Task: estimate the r2SCAN+rVV10 result for MnN$_{2}$Se$_{2}$ in C2/m.
Answer: d ln M/d ln V 0.24 and bulk modulus of elasticity 12.3 GPa

Task: estimate the r2SCAN+rVV10 result for NaCl-type magnesium selenide.
Answer: cell volume per atom 20.3 Å³ per atom

Task: estimate the r2SCAN result for Zr2ZnIn3 in Cmmm.
Answer: Zr 4d partial density of states at the Fermi level per eV per Zr atom 0.84, Zn 3d partial density of states at the Fermi level per eV per Zn atom 0.008, In 5s partial density of states at the Fermi level per eV per In atom 0.023 and In 5p partial density of states at the Fermi level per eV per In atom 0.17

Q: What does r2SCAN+rVV10 shifted to the HSE06 gap give for KLiY2Se4 in Cmcm?
A: The n$_{a}$(589 nm) is 2.57, the refractive index n$_{b}$ at 589 nm is 2.50 and the refractive index n$_{c}$ at 589 nm is 2.52.

Task: estimate the r2SCAN result for MgFe$_{2}$Al$_{9}$ in P6/mmm.
Answer: NN Fe–Al separation 2.38 Å and Mg–Mg nearest-neighbor distance 3.27 Å

Task: estimate the r2SCAN+U result for Ca$_{2}$MnTaO$_{6}$ in P2$_{1}$/c.
Answer: Ca-site V$_{zz}$ -2.28 ×10²¹ V/m², quadrupole asymmetry parameter for calcium 0.64, Ca quadrupolar coupling constant C$_{Q}$ (absolute value) 2.25 MHz, highest-frequency Ca NQR line 0.462 MHz, Mn-site V$_{zz}$ 6.22 ×10²¹ V/m² and quadrupole asymmetry parameter for manganese 0.06

Q: What does HSE06 give for the Zr$_{Hf}$-F$_{O}$ complex in monoclinic hafnium oxide?
A: The net magnetic moment of the defect with charge +1 is 0 μB, the net magnetic moment of the defect with charge 0 is 1 μB and the net magnetic moment of the defect with charge -1 is 0 μB.

Task: estimate the r2SCAN result for a random solid solution of Ti$_{0.5}$Nb$_{0.5}$C in Fm-3m.
Answer: cell volume per atom 10.7 Å³ per atom

Task: estimate the r2SCAN+rVV10 result for Ba$_{3}$SeS$_{2}$ in Immm.
Answer: cell volume per atom 33.8 Å³ per atom

Q: What does DD-PBE0 give for Zn2GeO4 in I41/amd?
A: The calculated largest eigenvalue gap in the neighborhood of the Fermi level is 3.761 eV and the calculated energy of the lowest unoccupied state relative to the highest occupied state is 3.761 eV.
In the lab, Zn2GeO4 (R-3) shows a band gap of 4.4 eV (powder, diffuse reflectance).

Q: What does r2SCAN+U+rVV10 give for RbTl$_{2}$MnI$_{6}$ in P1?
A: The net magnetization is 0.40 μB/atom.

Task: estimate the r2SCAN shifted to the HSE06 gap result for BaLaON in Pmc2$_{1}$.
Answer: n$_{a}$(589 nm) 2.41, refractive index n$_{b}$ at 589 nm 2.49 and refractive index n$_{c}$ at 589 nm 2.36

Q: What does r2SCAN+U give for Ra$_{2}$LaCu$_{2}$TaO$_{8}$ in P4/mmm?
A: The NN Ta–O separation is 1.96 Å, the NN Cu–O separation is 2.01 Å, the NN La–O separation is 2.53 Å and the NN Ra–O separation is 2.86 Å.

Task: estimate the r2SCAN result for Ni$_{8}$Pd in I4/mmm.
Answer: μ$_{0M}$ 0.75 T and spin polarisation at the Fermi level -76 %

Q: What does HSE06 give for K$_{2}$ZrTeO$_{6}$ in Fm-3m?
A: The calculated min. direct gap is 4.142 eV.

Q: What does r2SCAN+SOC give for mobile holes (h⁺) in Ag$_{2}$HgSiS$_{4}$ in Pmn2$_{1}$ (remark: The undoped crystal's own electrons and holes change the coefficient by 10 μV/K or more up to 10¹⁸ per cm³ at 900 K, and the second set's often at heavier doping and lower temperature too. Those values hang on the gap, and on giving electrons and holes the same relaxation time. r2SCAN usually makes a gap too narrow. HSE06 gives these bands a gap of 1.65 eV)?
A: The maximum PF/τ at 300 K with a Seebeck coefficient of at least 100 μV/K in magnitude is 4.8 ×10¹⁰ W/(m K² s).

Task: estimate the r2SCAN result for SrRu$_{2}$O$_{6}$ in P6$_{3}$/mcm.
Answer: Sr-site V$_{zz}$ -4.02 ×10²¹ V/m², quadrupole asymmetry parameter for strontium 0.00, Sr quadrupolar coupling constant C$_{Q}$ (absolute value) 29.6 MHz, highest-frequency Sr NQR line 4.94 MHz, Ru-site V$_{zz}$ 4.84 ×10²¹ V/m² and quadrupole asymmetry parameter for ruthenium 0.00

Task: estimate the LDA result for SnHfO3 in R3m.
Answer: elastic stiffness c13 93.07 GPa, elastic stiffness c33 170.7 GPa, elastic stiffness c44 54.97 GPa, VRH Poisson's ratio 0.317, longitudinal sound velocity v$_{l}$ (polycrystalline) 5.156 km s⁻¹ and transverse sound velocity v$_{t}$ of the polycrystalline aggregate 2.668 km s⁻¹

Task: estimate the AM05 result for Lu9Al3SO2 in P-3m1 (remark: doubtful: it includes the strain energy of another functional's geometry).
Answer: E$_{form}$ -1.11 eV/atom

Q: What does r2SCAN+rVV10 shifted to the HSE06 gap give for I$_{3}$Cl in Cmc2$_{1}$?
A: The calculated optical absorption onset relative to E$_{g}$ is 0.58 eV, the energy at which direct absorption first reaches 10 per micrometre is 2.65 eV, the linear absorption coefficient (direct transitions, 589 nm) is 0.015 per μm and the theoretical maximum power conversion efficiency of a 0.5 μm thick solar cell from direct absorption is 9.3 %.

Q: What does r2SCAN+rVV10 give for GeVTe$_{3}$ in P-1?
A: The E$_{form}$ is -0.31 eV/atom.

Q: What does r2SCAN give for Sc2FePt in P4/mmm?
A: The N(E$_{F}$) with SOC is 0.91 per eV per atom and the cohesive energy per atom with spin-orbit coupling (SOC) is 5.07 eV/atom.

Q: What does HSE06 give for Sc$_{2}$GeTe$_{4}$ in R-3m?
A: The calculated electronic band gap is 1.23 eV.

Task: estimate the LDA result for SrPdSb$_{2}$O$_{6}$ in R3 (remark: doubtful: it includes the strain energy of another functional's geometry).
Answer: E$_{form}$ -1.50 eV/atom